First-principles data

Crystal & Symmetry & Case & Theory & Remark & Result & experiment \\
\hline
NaPt3O6 & Cmmm & - & r2SCAN meta-GGA & - & cell volume per atom 11.6 A^3/atom & - \\
ordered ZnSe0.5S0.5 & R3m, rhombohedral & point defect Se_{Zn}, on the 3a site, fractional coordinates 0, 0, 0 & r2SCAN with HSE06 band edges & further charges may be stable & trap level Et − Ev (2+/+) 0.29 eV; trap depth Ec − Et (2+/+) 2.32 eV; trap level Et − Ev (+/0) 0.67 eV; trap depth Ec − Et (+/0) 1.95 eV; trap level Et − Ev (0/2-) 1.83 eV; trap depth Ec − Et (0/2-) 0.78 eV & - \\
SrLa5 & P4/mmm & - & r2SCAN meta-GGA & metallic, and in good metals electrons carry most of the heat & Pugh's ductility index (B/G) 1.36; longitudinal sound velocity 2.73 km s⁻¹; transverse wave speed cT 1.66 km s⁻¹; mean sound speed 1.84 km s⁻¹; Debye temp. 158 K; minimum lattice thermal conductivity 0.28 W/m·K & - \\
Ca2AgIn & P4/mmm, tetragonal & - & HSEsol & - & electronic density of states near the Fermi level (within about 0.2 eV) 0.595 states/eV per atom & - \\
CsCuZrS3 & Cmcm, orthorhombic & - & r2SCAN+D3 & - & a-axis length 3.762 Å; lattice parameter b 15.322 Å; c 9.809 Å & a = 3.781 Å (single crystal, 293 K, single-crystal X-ray diffraction, on the paper's own axes) \\
SiO2 & Cc, monoclinic & - & r2SCAN meta-GGA & - & dominant Raman mode frequency 236 cm⁻¹; area percentage of the strongest Raman peak 29; Raman efficiency dS/dΩ of the most intense line 16 ×10⁻⁹ per cm per sr; combined scattering efficiency of all Raman-active modes 56 ×10⁻⁹ per cm per sr; ⟨ε∞⟩ 2.14 & SiO2 (amorphous): electronic permittivity 2.13 (293 K, square of refractive index) \\
InGa2Al2P5 & Cm & - & r2SCAN meta-GGA & - & hole conductivity effective mass (directional harmonic mean) 0.320 mₑ & - \\
V2Al & I4/mmm & on the lattice of Nb2Al & HSE06 hybrid DFT & - & bulk modulus 52 GPa & - \\
Sr3Ca3As4P2 & P-62m, hexagonal & - & r2SCAN+rVV10 & - & Pugh's ductility index (B/G) 1.66; longitudinal sound velocity 4.90 km s⁻¹; transverse wave speed cT 2.84 km s⁻¹; mean sound speed 3.15 km s⁻¹; Debye temp. 310 K; minimum lattice thermal conductivity 0.65 W/m·K & - \\
Mg2Ni3Sb & R-3m, rhombohedral & - & r2SCAN meta-GGA & - & elastic constant C11 191 GPa; elastic constant C12 65.8 GPa; elastic constant C13 80.5 GPa; elastic constant C33 251 GPa; elastic constant C44 57.7 GPa; elastic constant C14 15.2 GPa & - \\
Pd7Cu & Fm-3m, cubic & point defect V_{Pd}^{0} (next to 2 Cu and 10 Pd), Pd-rich case, periodic cell with 32 atoms & LAK & doubtful: it includes the strain energy of another functional's geometry & E_form 0.50 eV & - \\
SrNi2Ge2 & I4/mmm, tetragonal & (101) slab, Ge-terminated, with Ni beneath & r2SCAN meta-GGA & - & surface energy γ 1.04 J m⁻² & - \\
La6Co13Sb & I4/mcm, tetragonal & - & r2SCAN meta-GGA & - & relative change in magnetic moment per unit volumetric strain, (dM/M)/(dV/V) 0.57; bulk modulus 78.9 GPa & - \\
Y2RhZn2 & C2/c & - & r2SCAN meta-GGA & - & formation energy -0.55 eV per atom & - \\
CoAl6 & Cmcm, orthorhombic & (101) slab, nonmagnetic calculation & DFT (PBEsol) & - & surface energy γ 1.03 J m⁻² & - \\
BaIr2Sb2 & P21/m, monoclinic & - & r2SCAN meta-GGA & - & color coordinate L* 75; a* 0.00; yellowness (b*) 11; chroma (C*ab) 11 & - \\
Pd14AgGe & Amm2, orthorhombic & - & r2SCAN meta-GGA & - & palladium 4d density of states at the Fermi energy per eV per palladium atom 1.22; silver 4d density of states at the Fermi energy per eV per silver atom 0.083; germanium 4s density of states at the Fermi energy per eV per germanium atom 0.11; germanium 4p density of states at the Fermi energy per eV per germanium atom 0.26 & - \\
BaMnP2O7 & P21/c & at 300 K & r2SCAN+U & - & κL 1.4 W/m·K; lattice thermal conductivity κl in the absence of isotopic disorder 1.4 W/m·K; lattice thermal conductivity at a grain size of 100 nm 1.2 W/m·K; lattice thermal diffusivity 0.70 mm²/s; isochoric heat capacity per unit volume 1.99 MJ/(m³ K); heat-capacity-weighted relative anharmonic linewidth (% of phonon frequency) 3.1 & - \\
VI2·2H2O & P-1 & - & r2SCAN+U+rVV10 & - & 5p-projected electron count per I site in the occupied bands 5.5; centroid of the occupied I 5p PDOS (E_VBM = 0) -2.50 eV & - \\
Sc3Ni6Ge2 & Im-3m, cubic & - & r2SCAN meta-GGA & - & plasma frequency 1.68 eV; r.m.s. Fermi speed 1.76 ×10⁵ m/s; ρ0 × λ 32.1 ×10⁻¹⁶ Ω m² & - \\
MgV2O6 & C2/m, monoclinic & - & r2SCAN+rVV10 & - & magnetic moment 0.00 μ_B/atom & - \\
Ra2AcSbO6 & R-3 & - & r2SCAN meta-GGA & - & mh* (ab plane) 5.6 mₑ; hole effective mass along the c axis 5.4 mₑ & - \\
Sr2TiO(PO4)2 & Cc, monoclinic & point defect V_{O}, on the 4a site, fractional coordinates 0.0, 0.21, 0.0 & r2SCAN with HSE06 band edges & further charges may be stable & N_unpaired (q = +2) 0.00; N_unpaired (q = +1) 1 & - \\
Al(100) (Fm-3m) on top of Cu2CdGeTe4(001) (I-42m) & - & - & r2SCAN+rVV10 & - & smallest cross-interface atomic separation 2.51 Å; potential step due to the interface dipole -0.18 eV & - \\
Au on BeTe(001) & - & - & r2SCAN with HSE06 band edges & this method failed a lab check: a barrier's change between two contacts on one III–V crystal; this method failed a lab check: a barrier's change between two nitrides or other such compounds on Si or Ge & Schottky barrier Φn 1.86 eV; Schottky barrier Φp 0.55 eV & - \\
Ga2GeO5 & P-1, triclinic & - & r2SCAN meta-GGA & - & rigidity modulus 85 GPa; elastic modulus 217 GPa & - \\
LiSiNO & Pmmn & - & RS-DDH & - & theoretical direct gap Eg,dir 6.449 eV & - \\
Cs2NiAtO6 & C2/m, monoclinic & - & r2SCAN+U & - & average Bader volume of Cs 36.0 Å³; average Bader volume of Ni 8.3 Å³; average Bader volume of At 12.1 Å³; average Bader volume of O 16.9 Å³ & - \\
Rb3PbF6 & P21/c, monoclinic & - & r2SCAN meta-GGA & - & average Bader volume of Rb 26.9 Å³; average Bader volume of Pb 17.3 Å³; average Bader volume of F 18.6 Å³ & - \\
Mn5Ga2Al & I4/mmm, tetragonal & - & r2SCAN meta-GGA & - & Bader partial charge averaged over Mn sites 0.04 e; Bader partial charge averaged over Ga sites -0.35 e; Bader partial charge averaged over Al sites 0.48 e & - \\
Ba5Nb4O15(0001) (P-3m1) with a CoSi2(111) (Fm-3m) overlayer & - & - & r2SCAN+rVV10 with HSE06 band edges & this method failed a lab check: a barrier's change between two metals on one substrate & Schottky barrier Φn 2.54 eV; Schottky barrier Φp 1.56 eV & - \\
K3Ta2BiO9 & P-3m1, trigonal & - & HISS & - & lowest optical phonon frequency at Γ (imaginary shown as negative) 148.8 cm⁻¹ & - \\